Computed values

* Ruddlesden-Popper PbBa2O4: HSE06 static dielectric constant 30
* SnAg2SiS4 (Pmn2_1): r2SCAN electron mass (along c) 0.47 m_e, electron mass (along a) 0.72 m_e, electron mass (along b) 0.98 m_e
* zircon-type DyAsO4, n-type carriers: HSE06 Seebeck coefficient at 300 K (doping 1e+18 per cm³) -389 μV/K, Seebeck coefficient at 300 K (doping 1e+19 per cm³) -200 μV/K, Seebeck coefficient at 300 K (doping 1e+20 per cm³) -62 μV/K
* beta-Cu4BaS3, Co at the Cu position, on the 8f position with (x, y, z) = (0, 0.5, 0.13): HSE06 (remark: The perfect crystal gains by a distortion that a defect or a carrier set off in another calculation, so it is probably unstable at 0 K, and these numbers are for the undistorted form) transition level above valence band (+1/0) 0.36 eV, transition level below conduction band (+1/0) 0.52 eV
* Cs2RbPa3S8 (P1): HSE06 sizes of the largest moments within atomic spheres (Pa) 0.91 μB
* W2AlCoO8 (P-1): r2SCAN+U elastic constant (C11) 318 GPa, elastic constant (C12) 131 GPa, elastic constant (C13) 137 GPa, elastic constant (C22) 318 GPa, elastic constant (C23) 152 GPa, elastic constant (C33) 273 GPa
* MoAl2Ba3O9 (P-3m1): PET-OMAD-S (machine-learned potential) volume 12 Å³/atom
* ZnTlRbF6 (P312): HSE06 theoretical least direct gap 5.28 eV, theoretical band gap with spin-orbit coupling 5.16 eV, theoretical least direct gap with spin-orbit coupling 5.28 eV
* LaCr2C2 (Fddd): r2SCAN absorption of a small sphere in water (400 to 700 nm) 16 μm²/μm³, absorption of a small sphere in water (700 to 1350 nm) 5.0 μm²/μm³
* Ca2Ba2P2O (I4/mmm): r2SCAN+rVV10 field gradient Vzz (Ba) -1.71 ×10²¹ V/m², field gradient's asymmetry (Ba) 0.00, quadrupole coupling size (Ba) 9.78 MHz, highest NQR line (Ba) 4.89 MHz, field gradient Vzz (Ca) -5.36 ×10²¹ V/m², field gradient's asymmetry (Ca) 0.08
* PdRuAl2 (Fm-3m): r2SCAN lowest optical phonon at the zone centre (negative if imaginary) 194.3 cm⁻¹
* Al2Mn3Si3O12 (Ia-3d): r2SCAN+U shear modulus 95 GPa, Young's modulus 242 GPa [observed: shear modulus 96.3 GPa (Brillouin scattering)]
* GaPt2Hf (P6_3/mmc): HISS volume 17 Å³/atom
* AgMg2BaGe (I4mm): r2SCAN colour CIELAB (L*) 80, colour CIELAB (a*) -5, colour CIELAB (b*) 3, colour CIELAB (C*) 6
* Ge5Si2 (R3m), neutral Ge vacancy (site 1 of 10), 42-atom cell, Si-rich: r2SCAN (remark: doubtful) formation energy 2.8 eV
* Cu2Cr3VS8 (R-3m): PBEsol density of states within about 0.4 eV of the Fermi level 0.501 states/eV per atom, spin polarisation near the Fermi level 76.37 %, shear modulus (Hill average) 36.49 GPa, Young's modulus (Hill average) 98.14 GPa, elastic constant C11 164.2 GPa, elastic constant C12 83.89 GPa
* HfTe2/ZrS2 monolayer contact: r2SCAN+rVV10 unrelaxed work of separation 0.238 J/m², spacing 3.455 Å, work function of the contact 4.891 eV, change of vacuum level on adding the sheet 0.432 eV
* CaWO4 (I41/a), on the r2SCAN structure: PBEsol-1/2 theoretical band gap 5.6 eV
* FeRb2Se2 (Ibam): r2SCAN+rVV10 field gradient Vzz (Se) -5.49 ×10²¹ V/m², field gradient's asymmetry (Se) 0.08
* 4H-SiC (P6_3mc), Al at the Si position, Wyckoff 2b, x = 1/3, y = 2/3, z = 0.25, at the chemical potential limit most favourable to the defect: r2SCAN with HSE06 band edges (remark: further charges may be stable) formation energy with Fermi level in mid gap 0.56 eV
* HgNaF3 (R3c): PBEsol lowest optical phonon at the zone centre (negative if imaginary) 80.32 cm⁻¹
* Y2S3 (Pnma), S vacancy, site 4c at 0.27 0.25 0.19: DD-RSH-CAM (remark: further charges may be stable) transition level above valence band (+2/+1) 1.57 eV, transition level below conduction band (+2/+1) 0.09 eV, transition level above valence band (+1/0) 1.64 eV, transition level below conduction band (+1/0) 0.02 eV
* GaInCa6O2 (Fm-3m), P = 1 GPa: HSE06 theoretical band gap 0.0 eV
* MgAu2Ge (P21/m): r2SCAN states at the Fermi level 0.30 per eV per atom